hexagonal IrMg3Ca2 in P6_3/mmc, hexagonal by DFT (r2SCAN) → V/N 23.2 Å³/atom
LaAu2In2 in I4/mmm by PET-OMat-S (machine-learned potential) → V/N 24.6 Å³/atom
hexagonal iron(II) sulfide in P6_3/mmc, hexagonal by SevenNet-0 (machine-learned potential) → V/N 12.5 Å³/atom; vs measured: FeS (P-62c): volume = 15.11 Å³/atom (diffraction)
ice XI (water) by r2SCAN+rVV10 → V/N 9.9 Å³/atom; vs measured: volume = 10.72 Å³/atom (diffraction)
monoclinic HfNi2Te3 in P2_1/m, monoclinic by r2SCAN+rVV10 → V/N 23.8 Å³/atom
ScHfN2 in P4/mmm, no spin by DFT (r2SCAN) → V/N 11.5 Å³/atom
tetragonal Ti2Zr3Mg in P4/mmm, tetragonal by DFT-PBEsol → V/N 20.5 Å³/atom
beta-AuSe in C2/m by rev-vdW-DF2 → V/N 23.3 Å³/atom; vs measured: volume = 23.02 Å³/atom (diffraction)
Y2VMoSi2C in Cm by DFT (r2SCAN) → V/N 17.2 Å³/atom
cubic ordered AgI0.25Cl0.75 in Pm-3m, cubic by vdW-DF3-opt2 → V/N 22.9 Å³/atom
trigonal CdI in P-3m1, trigonal by r2SCAN+rVV10 → V/N 37.1 Å³/atom
triclinic AlLuBa2Se5 in P-1, triclinic by r2SCAN+rVV10 → V/N 28.7 Å³/atom
monoclinic GaCuBeS3 in Cm, monoclinic by mBEEF → V/N 17.2 Å³/atom
Y3HgTe2 in Immm by r2SCAN+rVV10 → V/N 28.7 Å³/atom
Sc2Co3Ru in R-3m by DFT (r2SCAN) → V/N 14.5 Å³/atom
orthorhombic sodium cuprate(III) in Cmcm, orthorhombic by r2SCAN+U → V/N 12.9 Å³/atom; vs measured: NaCuO2 (C2/m): volume = 11.44 Å³/atom (diffraction)
rhombohedral ZrSc8N6 in R-3, rhombohedral by DFT (r2SCAN) → V/N 14.2 Å³/atom
triclinic PtNiV10 in P-1, triclinic by MACE-MPA-0 (machine-learned potential) → V/N 13.4 Å³/atom
cubic magnesium telluride in F-43m, cubic, uniaxially strained by +2.4% along [110] by DFT (LDA) → V/N 32.4 Å³/atom; vs measured: unstrained MgTe (P63mc): volume = 32.42 Å³/atom (diffraction)
MgWO4 in P-1 by r2SCANh → V/N 12.6 Å³/atom; vs measured: MgWO4 (P2/c): volume = 10.98 Å³/atom (diffraction)
cubic Rh4Zr4SbAs3 in P-43m, cubic by DFT-PBEsol → V/N 18.9 Å³/atom
orthorhombic PaBa2O3N in Immm, orthorhombic by DFT (r2SCAN) → V/N 19.0 Å³/atom
tetragonal RhNi2Zr in P4/mmm, tetragonal by DFT (r2SCAN) → V/N 13.7 Å³/atom
orthorhombic CSi3 in Pmmn, orthorhombic by hybrid DFT (HSE06) → V/N 14.7 Å³/atom
hexagonal Ir3ScB2 in P6/mmm, hexagonal by DFT (r2SCAN) → V/N 12.8 Å³/atom
Ba8As5I in I-4 by r2SCAN+rVV10 → V/N 35.9 Å³/atom
V4WIr5 in P4/mmm by DFT (r2SCAN) → V/N 13.9 Å³/atom
trigonal In4N2PSb in P3m1, trigonal by DFT (LDA) → V/N 21.3 Å³/atom
Pt2Cu2AsPS4 in Cm by DFT (r2SCAN) → V/N 17.0 Å³/atom
tetragonal WTa5 in P4/mmm, tetragonal by PET-OMat-S (machine-learned potential) → V/N 17.9 Å³/atom
monoclinic YBa2NaTe4 in P2/m, monoclinic by r2SCAN+rVV10 → V/N 36.6 Å³/atom
CsPb2NpCl8 in P-1 by r2SCAN+rVV10 → V/N 32.1 Å³/atom